Task: estimate the HSE06 result for a neutral vacancy on the gallium sublattice (next to 1 In and 3 Te) in a sheet of In2GaTeSe2 (36-atom cell) (remark: doubtful).
Answer: ionization potential 5.73 eV

Q: What does r2SCAN+rVV10 give for Ag3Al5S9 in No. 9?
A: The bulk modulus is 55 GPa.

Q: What does r2SCAN give for the 193Ir Mössbauer spectrum of Cr2Rh3Ir3 in Pmmm?
A: The mean isomer shift against Ir metal is 0.93 mm/s.

Task: estimate the r2SCAN+rVV10 result for LaSb3 in No. 12.
Answer: colour CIELAB (L*) 79, colour CIELAB (a*) 1, colour CIELAB (b*) -1 and colour CIELAB (C*) 1

Q: What does SevenNet-l3i5 (machine-learned potential) give for Hf2S in P63/mmc (+1.2% uniaxial strain along [11-20])?
A: The lowest optical phonon at the zone centre (negative if imaginary) is 48.39 cm⁻¹.

Task: estimate the r2SCAN+rVV10 result for amorphous SiMgOxNy (Si:Mg = 70:30, O:N = 40:60) (remark: a learned potential made the glass).
Answer: harmonic heat capacity (100 K) 0.217 J/(g K), harmonic heat capacity (150 K) 0.382 J/(g K), harmonic heat capacity (200 K) 0.527 J/(g K), harmonic heat capacity (250 K) 0.649 J/(g K), harmonic heat capacity (300 K) 0.750 J/(g K) and harmonic heat capacity (400 K) 0.897 J/(g K)

Experiment gives SrMnO3 (P63/mmc) a volume of 11.64 Å³/atom (diffraction).
Q: What does r2SCAN+U give for 4H-SrMnO3?
A: The volume is 11.7 Å³ per atom.

Task: estimate the HSE06 + spin-orbit coupling result for positive charge carriers (holes) in YBi(BO3)2 in No. 148.
Answer: Seebeck coefficient at 300 K (doping 1e+18 per cm³) 737 μV/K, Seebeck coefficient at 300 K (doping 1e+19 per cm³) 539 μV/K, Seebeck coefficient at 300 K (doping 1e+20 per cm³) 342 μV/K and Seebeck coefficient at 300 K (doping 1e+21 per cm³) 155 μV/K

Q: What does r2SCAN+rVV10 give for (NH4)2PO2NH2S in No. 2?
A: The electron density of states mass is 0.46 m_e, the effective density of conduction states at 300 K is 7.9e+18 per cm³, the distance to the next conduction band is 1.25 eV, the hole mass is 5.9 m_e, the hole density of states mass is 5.4 m_e and the effective density of valence states at 300 K is 3.1e+20 per cm³.

Q: What does r2SCAN+rVV10 give for Ba2HOBr in No. 67?
A: The electrons per atom (filled shells, Br 4p) is 5.8 and the band centre from the valence band top (filled shells, Br 4p) is -2.50 eV.

Task: estimate the r2SCAN result for TaRh4Ga3 in No. 139.
Answer: net magnetic moment 0.00 μB per atom

Task: estimate the r2SCAN result for La5Ni2Sb in No. 140.
Answer: resistivity times mean free path along worst axis 35.0 ×10⁻¹⁶ Ω m² and spin polarisation of current 0.0 %